DFT results

Formula, Symmetry, Case, Theory, Result, experiment
hexagonal Ba₄BeO₃Te₂, P6₃/mmc, -, DD-r2SCANH with spin-orbit coupling, calculated energy band gap 3.82 eV, -
Tl2PdCl6, Fm-3m, -, "an optimally tuned hybrid (PBE-based, with a spin-orbit correction)", "calculated Eg,dir − Eg,fund (OT hybrid functional) 0.00 eV", -
hexagonal CsTaB₂O₆, P6̄2m, -, HSE06 hybrid DFT, "calculated smallest direct band-gap energy Eg,dir 5.02 eV; calculated electronic band gap Eg with SOC included 4.36 eV", -
trigonal GdTi₂Ni₃Sn₃, P3m1, -, r2SCAN meta-GGA, enthalpy of formation -0.56 eV/atom, -
rhombohedral yttrium oxide iodide (YOI), R3̄m, -, HSE06+D3, volume per atom 22.3 Å^3/atom, -
TiNbMoAl5, P4/mmm, -, PET-OMat-S (machine-learned potential), volume per atom 16.1 Å^3/atom, -
HfSn3O8, I-42m, -, DFT (PBEsol), reciprocal of the direction-averaged inverse hole effective mass 2.164 m_0, -
AlB2-type yttrium diboride, -, at 3 GPa, r2SCAN meta-GGA, product of resistivity and electron mean free path in the ab plane 10.98 10⁻¹⁶ Ω m²; (ρλ)_c 14.93 10⁻¹⁶ Ω m², -
tetragonal YRu₂P₂, I4/mmm, -, LDA (VWN), "near-Fermi-level density of states (DOS, window half-width ≈ 0.2 eV) 0.373 states/eV per atom", -
InSbNAs, P3m1, on the lattice of InGaNAs, DFT (PBEsol), "near-Fermi-level density of states (DOS, window half-width ≈ 0.2 eV) 0.352 states/eV per atom", -
rhombohedral Y₂Fe₆Co₉Al₂, R3̄m, transition: Curie, "PBE force theorem, Monte Carlo", magnetic ordering temperature TC (force theorem) 1025 K, -
rock salt sodium bromide, Fm3̄m, -, PET-OMAD-S (machine-learned potential), "speed of sound (longitudinal, polycrystalline) 3.369 km/s; transverse elastic wave velocity in the polycrystal 1.940 km/s; Debye temperature (elastic) 216.2 K", "longitudinal speed of sound 3.284 km/s (298 K), transverse speed of sound 1.89 km/s (at 298 K), Debye temperature 225 K (rocksalt, calorimetric, low-temperature limit)"
WV₂S₆, -, "sheet, on the lattice of WMo2S6", revPBE, vacuum work function 5.82 eV, -
cubic K₂PdPb, Fm3̄m, -, r2SCAN meta-GGA, theoretical density 5.12 g/cc; formation energy ΔEcp relative to the most competing phases 505 meV/atom; total density of states (TDOS) at EF 1.07 per eV per atom, -
orthorhombic PtAlSi, Pnma, -, r2SCAN meta-GGA, theoretical density 8.88 g/cc; cohesive energy 5.14 eV/atom; total density of states (TDOS) at EF 0.29 per eV per atom, -
cristobalite-type boron arsenate, I4̄, +1% biaxial strain in the (001) plane, DFT (PBEsol), isotropic shear modulus μ (Hill approximation) 40.65 GPa; polycrystalline Young's modulus (Hill) 96.12 GPa; single-crystal elastic constant C11 113.6 GPa; single-crystal elastic constant C12 -13.67 GPa; single-crystal elastic constant C13 41.89 GPa, -
Li2NbBiO6, R3, "+4.5% biaxial strain in the (0001) plane, other dimensions held", optB88-vdW, strain energy 32.82 meV/atom; mean in-plane stress σ∥ (positive = tensile) 8.820 GPa, -
BiBrF2, Pmmn, -, vdW-DF-cx, enthalpy of formation -1.84 eV/atom, -
hexagonal Sr₂Rh₃Ga, P6₃/mmc, -, r2SCAN meta-GGA, theoretical density 7.95 g/cc; cohesive energy 4.22 eV/atom; total density of states (TDOS) at EF 0.40 per eV per atom, -
cubic dipotassium hexachlorotungstate (K₂WCl₆), Fm3̄m, -, DFT (PBE), enthalpy of formation -1.40 eV/atom, "formation enthalpy -1380 kJ/mol (single crystal, 298 K)"
tetragonal Cs₂CaH₄, I4/mmm, -, r2SCAN+rVV10, total magnetic moment per atom 0.00 μB/atom, -
rhombohedral Rb₂K₂MgP₂, R3̄m, element: K, r2SCAN+rVV10, lowest phonon frequency ω_min across Γ (acoustic modes excluded) and the cell-doubling q-points in vdW-inclusive r2SCAN 22 cm⁻¹, -
tetragonal Hg₂TeS, P4̄m2, -, DFT (PBE), HgTe–HgS mixing energy (F4̄3m endmembers as reference) 29.21 meV/atom, -
orthorhombic LaCoSi₂(010) surface, Cmcm, -, r2SCAN meta-GGA, vacuum work function 4.13 eV, -